MgZnO2 [Pmc21] / DFT (r2SCAN) / spontaneous electric polarisation (Ps) 80.8 μC/cm2 / upper-bound estimate of the polarization reversal barrier Eb 27.6 meV/atom / upper bound on the polar well depth -4.4 meV/atom / upper bound on the theoretical polarization switching field 17.6 MV/cm / energy of the nonpolar reference structure relative to the polar phase 9.2 meV/atom
BeZnTe2 [Pmn21], antisite Te on the Zn sublattice / r2SCAN+rVV10 with HSE06 band edges / zero-phonon line (ZPL) for hole capture at q = -1 1.32 eV / lattice reorganization energy λ (h⁺ capture, initial q = -1) 0.72 eV / average phonon energy for hole capture in charge state -1 14 meV / lower bound to the Huang-Rhys S factor for hole capture at a centre in charge state -1 52.0 / classical barrier ΔEb for non-radiative hole capture in the -1 charge state 0.13 eV / PL peak position for radiative hole capture by the -1 charge state 0.60 eV
ZnMg3O4 [P-43m] / DFT (r2SCAN) / shear modulus 48.3 GPa / Young's modulus 129 GPa / Poisson's ratio ν 0.34 / theoretical density 3.55 g/cc / bulk modulus 131 GPa / universal anisotropy index A^U 2.4
Na2FrSbS4 [I-42m] / r2SCAN+rVV10 / heat of formation -0.98 eV per atom
Cs2Pb2Si2O7 [P-3m1] / DFT (r2SCAN) / formation energy relative to the convex hull 0.0 meV/atom / crystal binding energy relative to isolated atoms 5.11 eV per atom / theoretical density 5.78 g/cc / ΔHf (incl. SOC) -2.288 eV per atom
Ru2GeZn [P4/mmm] / DFT (r2SCAN) / density of electronic states g(E) within roughly 0.2 eV on either side of the Fermi level 0.969 states/eV per atom / mean Fermi speed 3.797 10⁵ m/s / unscreened plasma energy averaged over polarisation directions 6.884 eV / in-plane Drude plasma frequency 7.033 eV / intraband plasma frequency ωp (E ∥ c) 6.574 eV / orientation-averaged ρλ product 6.264 10⁻¹⁶ Ω m²
CuSnO5As [C2/c] / DFT (r2SCAN) / volume-specific absorption cross-section σ_abs/V of a small sphere in H₂O (400–700 nm) 5.5 μm²/μm³ / volume-specific absorption cross-section σ_abs/V of a small sphere in H₂O (700–1350 nm) 4.6 μm²/μm³
Sn4AgCu [C2/c] / DFT (r2SCAN) / imaginary part of the dielectric constant due to interband transitions at 0.5 eV 144 / imaginary part of the dielectric constant due to interband transitions at 0.75 eV 102 / imaginary part of the dielectric constant due to interband transitions at 1 eV 72 / imaginary part of the dielectric constant due to interband transitions at 1.25 eV 55 / imaginary part of the dielectric constant due to interband transitions at 1.5 eV 42 / imaginary part of the dielectric constant due to interband transitions at 2 eV 26
Tl4WF7 [C2/m] / r2SCAN+U / me* (14° from [001]) 0.61 m₀ / electron effective mass along b 0.66 m₀ / effective mass of electrons at an angle of 14° to the normal of the (100) plane 1.9 m₀
Sr2NiZn2 [C2/m] / DFT (r2SCAN) / density of electronic states at εF 0.68 per eV per atom
Y4GeN3 [P63/mmc], (0001) surface plane, Y-terminated, with N beneath / DFT (r2SCAN) / workfunction 4.29 eV
Ti3ScN3 [Cm] / DFT (r2SCAN) / decomposition energy (negative if stable) 28 meV/atom / DOS at EF 0.41 per eV per atom
Zn2Pt3Ti2 [R-3m], (10-11) surface plane, 11.2 Å slab / DFT-PBEsol / surface energy per unit area 1.95 J/m²
Zr4SiCN4 [R3m], dilute Cu solute / DFT (r2SCAN) / copper heat of solution 1.56 eV / E_sol(Cu) at the solubility limit 1.75 eV / volume change per Cu solute atom 2.5 Å^3 / excess of the dissolution enthalpy at saturation over its element-referenced value 0.19 eV
FeMg4O5 [P-1] / r2SCAN+U / C44 62.9 GPa / C55 108 GPa / C66 81.4 GPa / C14 39.5 GPa / C15 4.6 GPa / C16 0.6 GPa
Te [C2/m] / hybrid DFT (HSE06) / calculated Eg (with SOC) 0.00 eV [experimental value: Te (helical chains): band gap 0.33 eV]
WTa3Te2S6 [Imm2] / r2SCAN+rVV10 / lightness (L*) 63 / a* -2 / yellowness (b*) -3 / CIELAB chroma C* 3
PbInTlCaCl6 [R3], at the lattice parameters of CaTlInPbBr6 / SCAN / average electron effective mass 0.78 m₀
stannite ZnCu2SiS4 / DFT (r2SCAN) / position of the strongest Raman peak 282 cm^-1 / integrated intensity of the strongest Raman line as a percentage of the total 40 / scattering efficiency of the most intense Raman band 1700 ×10⁻⁹ per cm per sr / sum of the scattering efficiencies of all Raman lines 4300 ×10⁻⁹ per cm per sr / average high-frequency dielectric constant ε∞ 6.76
Sn3Zn2O8 [C2/m] / DFT (r2SCAN) / high-frequency edge of the phonon DOS 669 cm^-1 / maximum longitudinal phonon frequency at the Gamma point 669 cm^-1 / phonon band centre 360 cm^-1 / TD derived from the average phonon frequency 690 K / largest phonon band gap 0 cm^-1 / zero-point energy 66.9 meV/atom
WV14Ti [Cmmm] / DFT (r2SCAN) / ⟨V_Bader⟩(Ti) 11.0 Å^3 / ⟨V_Bader⟩(V) 13.3 Å^3 / ⟨V_Bader⟩(W) 22.2 Å^3
Y2CO [C2/c] / DFT (r2SCAN) / shortest Y–C bond length 2.45 Å / shortest Y–O bond length 2.48 Å
Mn2CrSiS6 [R3] / HISS / calculated band gap 0.00 eV
Hg2SiF5 [P21/m], (100) surface / r2SCAN+rVV10 (remark: perhaps lowered by a distortion) / surface energy per unit area 0.24 J/m²
NpRbCs2Br6 [P21/c] / hybrid DFT (HSE06) / calculated band gap 3.81 eV
A-La2O3, complex of La-site Si and La-site Si / hybrid DFT (HSE06) / complex binding energy (Fermi level at the host's own trapped hole's level, > 0 is attractive) 0.29 eV / complex binding energy (Fermi level in the middle of the gap, > 0 is attractive) -0.10 eV / complex binding energy (neutral pair from neutral constituents, > 0 is attractive) 0.89 eV
Ba3In2As4 [C2/m] / r2SCAN+rVV10 / electron DOS effective mass 0.63 m₀ / conduction-band effective DOS at 300 K 1.3e+19 per cm³ / energy distance from the lowest conduction band to the next 0.59 eV / hole effective mass 0.40 m₀ / valence band DOS mass 0.66 m₀ / effective density of states at the valence band edge at 300 K 1.3e+19 per cm³
WOF3 [P212121] / r2SCAN+U and HSE06 / static dielectric constant 8.8
A7 Sb / r2SCAN+D4 / volume 30.8 Å3/atom [experimental value: volume 29.99 Å³/atom (78 K, diffraction)]
CsFeS2O8 [P-3m1] / r2SCAN+U / energy separation to the next valence band of the same spin 0.00 eV
Hf2Ti3N4 [P-3m1] / DFT (r2SCAN) / imaginary part of the dielectric constant due to interband transitions at 0.5 eV 109 / imaginary part of the dielectric constant due to interband transitions at 0.75 eV 54 / imaginary part of the dielectric constant due to interband transitions at 1 eV 30 / imaginary part of the dielectric constant due to interband transitions at 1.25 eV 19 / imaginary part of the dielectric constant due to interband transitions at 1.5 eV 15 / imaginary part of the dielectric constant due to interband transitions at 2 eV 11
Ba2Ag3BiSb4 [P-4m2] / hybrid DFT (HSE06) / calculated band gap 0.00 eV